Simulation summary

compound & symmetry & system & method & remark & calculated band gap [eV] & measured \\
\hline
CaCrS$_{4}$ & #141 & - & DFT-PBEsol & doubtful: the gap is so narrow that the bands may be crossed or inverted & 0.05 & - \\
GeSeF2 & I-4m2 & - & DFT-HSE06 & - & 0.48 & - \\
Rb$_{2}$MgHgF$_{6}$ & #225 & - & DD-r²SCANH with spin-orbit coupling & - & 8.09 & - \\
PbCd2TiO6 & R3 & - & DFT-HSE06 & - & 2.45 & - \\
FeGeF$_{6}$ & #2 & - & r²SCAN+U & - & 2.88 & - \\
CsZrO$_{2}$F & #123 & - & DFT-r2SCAN & - & 2.71 & - \\
Zn$_{2}$F$_{5}$ & #65 & - & r²SCAN+rVV10 & - & 0.00 & - \\
BaCa$_{2}$Sn$_{3}$O$_{9}$ & #123 & on the lattice of BaSr2Sn3O9 & PBE0@PBE & - & 3.53 & - \\
LiBO2 & I-42d & +0.75% biaxial strain in the (001) plane & HSE06@PBE & - & 9.23 & unstrained LiBO2 (P21/c): optical gap 7.56 eV (vacuum-UV transmission cutoff) \\
GaBNP & #156 & +2.4% biaxial strain in the (0001) plane & TPSS & - & 0.37 & - \\
CaMgPd$_{5}$ & #119 & - & DFT-r2SCAN & - & 0.00 & - \\
Rb$_{2}$(NO$_{2}$)I & #8 & - & DD-r²SCANH with spin-orbit coupling & - & 6.53 & - \\
zinc-blende BP & - & +1.2% uniaxial strain along [111] & PBE0 & - & 2.80 & unstrained BP (adamantine, F-43m): band gap 2.0 eV (300 K) \\
Ba$_{4}$AsF$_{11}$ & #79 & - & DFT-HSE06 & - & 6.36 & - \\
vacancy-ordered double perovskite Rb2ZrCl6 & Fm-3m & - & DFT-HSE06 & - & 4.84 & - \\
ScAlN$_{2}$ & #156 & - & GW (G0W0 from PBE) & - & 4.50 & - \\
fluorite-type BaF$_{2}$ & - & - & GW (G0W0 from PBEsol) & - & 9.77 & band gap 11.0 eV (cubic fluorite) \\
KTl$_{3}$Cl$_{4}$ & #229 & - & r²SCAN+rVV10 & - & 2.48 & - \\
CsGaSI$_{2}$ & #2 & - & DFT-HSE06 & - & 3.98 & - \\
NbRuSb half-Heusler & - & - & DFT-HSE06 & - & 1.02 & - \\
RuO$_{4}$ & #161 & - & DFT-HSE06 & - & 3.17 & - \\
TiAlN$_{2}$ & #129 & - & DFT-PBEsol & - & 0.00 & - \\
Cs$_{2}$GeI$_{2}$Br$_{4}$ & #139 & - & DFT-HSE06 & - & 0.92 & - \\
B$_{2}$SeS$_{2}$ & #8 & - & DFT-HSE06 & - & 2.13 & - \\
FeSe$_{2}$ & #58 & on the lattice of FeTe2 & DFT-PBEsol & doubtful & 0.00 & unstrained FeSe2 (orthorhombic, Pnnm): band gap 1.0 eV \\
InPb$_{2}$Sn$_{2}$ & #139 & - & DFT (LDA) & - & 0.00 & - \\
Rb$_{3}$(OH)$_{3}$·2H$_{2}$O & #44 & - & r²SCAN+rVV10 & - & 4.08 & - \\
Li$_{2}$MgS$_{2}$ & #160 & - & r²SCANh & - & 4.67 & - \\
Sr3Lu(PO4)3 & R3c & - & DFT-r2SCAN & - & 5.51 & - \\
SrGa$_{2}$Al$_{2}$ & #139 & - & DFT-r2SCAN & - & 0.00 & - \\
AgInP$_{2}$Se$_{6}$ & #146 & - & rev-vdW-DF2 & - & 0.58 & - \\
wurtzite AlN & P63mc & -2% biaxial strain in the (0001) plane & DFT-HSE06 & - & 5.86 & unstrained AlN (wurtzite, P63mc): band gap 6.23 eV \\